Calculated properties

formula  space group  method  result  measured
cesium dibromoiodate(I) (CsIBr₂)  Pnma  HSE06 hybrid DFT  calculated least direct gap 3.17 eV  -
barium diazenide (BaN₂)  I4/mmm  HSE06 hybrid DFT  calculated least direct gap 1.57 eV  -
In₂HgTe₂Se₂  P1  HSE06 hybrid DFT  calculated least direct gap 1.25 eV; calculated band gap with spin-orbit coupling 1.08 eV; calculated least direct gap with spin-orbit coupling 1.08 eV  -
NpRh₂K₂S₆  C2/m  HSE06 hybrid DFT  calculated least direct gap 2.25 eV  -
yttrium diselenide (YSe₂)  Immm  HSE06 hybrid DFT  calculated least direct gap 1.49 eV; calculated band gap with spin-orbit coupling 0.89 eV  -
LiUO₂(PO₄)·4H₂O  P4/n  HSE06 hybrid DFT  calculated least direct gap 4.86 eV; calculated band gap with spin-orbit coupling 4.55 eV; calculated least direct gap with spin-orbit coupling 4.55 eV  -
USc₂MnO₈  Cmmm  r2SCAN+U  calculated least direct gap 1.82 eV; calculated band gap with spin-orbit coupling 1.59 eV  -
Sr2CaWO6  P21/c  r2SCAN+U  calculated least direct gap 3.74 eV  band gap 3.51 eV (double perovskite, powder, optical gap quoted from earlier work)
URa₂F₈  C2/m  HSE06 hybrid DFT  calculated least direct gap 3.61 eV  -
Nb₂TiO₅  P-1  r2SCAN+U  calculated least direct gap 0.52 eV  -
V₃SIBr₆  Cm  HSE06 hybrid DFT  calculated least direct gap 2.11 eV; calculated band gap with spin-orbit coupling 2.04 eV  -
C6H12N2O4  P21  r2SCAN+rVV10  calculated least direct gap 5.06 eV  -